Computed values

r2SCAN gives orthorhombic CoMn₂TaO₆ (Ibca) a largest atomic moment of 4.02 μB.

r2SCAN+rVV10 predicts that HfMoI7 (Cm) has a largest atomic moment of 2.11 μB and a magnetisation of 0.00 T.

r2SCAN+U+rVV10 predicts that MnTi2Cl6 (P-31m) (remark: the magnetic order is undecided) has a largest atomic moment of 4.48 μB and a magnetisation of 0.00 T.

r2SCAN+U gives cubic iron(III) phosphate (I4̄3d) a largest atomic moment of 3.86 μB, a magnetisation of 0.00 T and a lead of parallel spins over the best other order of -20 meV per magnetic atom. Experiment gives FePO4 (Pnma) an ordered moment of 4.15 μB (for Fe, at 2 K, by neutron diffraction, on a powder).